compound	space group	case	expt.	functional	result
AlCuCoNb	P4mm	-	-	PBEsol	min. optical phonon freq. at Γ (imag. as negative) 152.3 cm^-1
HgF2 (mercuric fluoride)	Fm-3m	3 GPa	-	PBEsol	min. optical phonon freq. at Γ (imag. as negative) 210.8 cm^-1
SiGe5P8	Pm	-	-	PET-MAD-S 1.6 (machine-learned potential)	min. optical phonon freq. at Γ (imag. as negative) -130.7 cm^-1
InBNSb	R3m	-	-	r2SCAN	min. optical phonon freq. at Γ (imag. as negative) 84.48 cm^-1
CaGaSiH	P3m1	+1.5% biaxial strain in the (0001) plane	-	PBEsol	min. optical phonon freq. at Γ (imag. as negative) 155.2 cm^-1
CdHgSe2	P3m1	4 GPa	-	Stillinger-Weber (force field)	min. optical phonon freq. at Γ (imag. as negative) 59.78 cm^-1
NbHfB2	R-3m	-	-	PBEsol	min. optical phonon freq. at Γ (imag. as negative) 187.1 cm^-1; 300 K lattice-scattering resistivity in the basal plane 8.049 μΩ cm; c-axis ρ_e-ph at 300 K 8.397 μΩ cm; λ 0.311; electronic mean free path ℓ at 300 K 12.87 nm
TiNbGe	P3m1	-	-	PBEsol	min. optical phonon freq. at Γ (imag. as negative) 88.25 cm^-1
orthorhombic barium titanate	-	[010] axis strained uniaxially by +2%	unstrained BaTiO3 (orthorhombic, Amm2): refractive index = 2.395 (at 589 nm, least principal value); unstrained BaTiO3 (tetragonal perovskite, P4mm): electronic permittivity = 5.3 (single crystal, ellipsometry)	PBE	min. optical phonon freq. at Γ (imag. as negative) 131.8 cm^-1; average high-frequency dielectric constant 5.377; direction-averaged n(0) 2.319
ZnBa2N2	I4/mmm	-	-	PBEsol	min. optical phonon freq. at Γ (imag. as negative) 77.20 cm^-1
MoWC	P3m1	with the lattice vectors of HfMoC	-	PBEsol	min. optical phonon freq. at Γ (imag. as negative) 137.0 cm^-1; 300 K lattice-scattering resistivity in the basal plane 24.42 μΩ cm; c-axis ρ_e-ph at 300 K 16.90 μΩ cm; λ 0.651; electronic mean free path ℓ at 300 K 3.960 nm
cubic diamond (carbon)	-	[001] axis strained uniaxially by +1.6%	-	MEAM (force field)	min. optical phonon freq. at Γ (imag. as negative) 701.9 cm^-1